{"formula": "tetragonal intermetallic ScTi2Ni2", "sg": "P4/mbm", "xc": "r2SCAN", "mean atomic volume [Å^3/atom]": 15.2}
{"formula": "orthorhombic intermetallic RuIrCu2Al8", "sg": "C222", "case": "gallium-on-aluminum substitution (next to 11 Al, 2 Cu, 1 Ir and 1 Ru), on 1 of 24 sublattice sites", "xc": "r2SCAN", "DOS within ~0.4 eV of EF [states/eV per atom]": 0.356}
{"formula": "CsCl-type CsI", "sg": "Pm-3m", "case": "at the r2SCAN+rVV10 geometry", "xc": "G₀W₀@r2SCAN, plus r2SCAN's shift by spin-orbit coupling", "calculated minimum direct energy gap [eV]": 6.09, "measured": "band gap = 6.2 eV"}
{"formula": "monoclinic Hf5ZrN5 (hafnium zirconium nitride)", "sg": "C2/m", "xc": "r2SCAN", "elastic tensor component C11 [GPa]": 448, "elastic tensor component C12 [GPa]": 146, "elastic tensor component C13 [GPa]": 160, "elastic tensor component C22 [GPa]": 441, "elastic tensor component C23 [GPa]": 127, "elastic tensor component C33 [GPa]": 467}
{"formula": "HfSe3/PbI2 bilayer", "xc": "r2SCAN+rVV10 with HSE06 band edges", "remark": "this method failed a lab check: barrier for holes", "VBM of PbI2 relative to HfSe3 [eV]": -1.107}
{"formula": "orthorhombic intermetallic Ta2NbW3Mo6", "sg": "Immm", "case": "(001)-oriented surface, outermost layer TaWMo2, subsurface NbWMo2", "xc": "r2SCAN", "mean of the two principal surface stresses (tension positive) [N/m]": 3.7}
{"formula": "rhombohedral intermetallic Er2Fe3Al", "sg": "R-3m", "xc": "r2SCAN", "B0 [GPa]": 90}
{"formula": "Sc4NBrCl4", "sg": "C2/m", "xc": "r2SCAN", "reflectance at 450 nm [%]": 27, "reflectance at 550 nm [%]": 42, "reflectance at 633 nm [%]": 31, "reflectance at 650 nm [%]": 30}
{"formula": "2MC-Sb5O7I", "xc": "r2SCAN+rVV10", "average Sb Bader charge [e]": 1.94, "average O Bader charge [e]": -1.29, "average I Bader charge [e]": -0.63}
{"formula": "orthorhombic AgAlO2 (silver aluminum oxide)", "sg": "Pna21", "case": "under uniaxial strain of +0.5% in the [010] direction", "xc": "PBEsol", "mean atomic volume [Å^3/atom]": 12.7, "measured": "unstrained AgAlO2 (Pna21): volume = 12.73 Å³/atom (diffraction)"}
{"formula": "tetragonal Ba5Bi3F (barium bismuth fluoride)", "sg": "I4/mcm", "xc": "r2SCAN+rVV10", "G [GPa]": 18.3, "Young's modulus E [GPa]": 45.1, "Poisson's ratio σ": 0.23, "density [g/cm3]": 6.27, "bulk modulus B [GPa]": 27.9, "AU": 0.25}
{"formula": "rhombohedral Hg3Zn4Te7 (mercury zinc telluride)", "sg": "R3m", "case": "R3m atomic arrangement with 43% mixed pairs", "xc": "PET-OMat-S (machine-learned potential)", "lowest zone-center optical phonon frequency (negative if imaginary) [cm^-1]": 16.30}